First-principles data

HSE06 hybrid DFT gives BaMgSe2 [Pnma] a calculated energy gap of 2.52 eV. HSE06 hybrid DFT gives GaAl2N3 [Cm] a calculated energy gap of 4.68 eV. When GaAl2N3 (alloy, P63mc) is measured, the band gap is 4.87 eV (film, optical transmittance and reflectance). HSE06 hybrid DFT predicts that Ni5GeTe2 [I4/mmm] has a calculated energy gap of 0.00 eV. HSEsol gives Cu2AlBSe4 [I-4] (under uniaxial strain of -1.5% in the [001] direction) a calculated energy gap of 2.47 eV.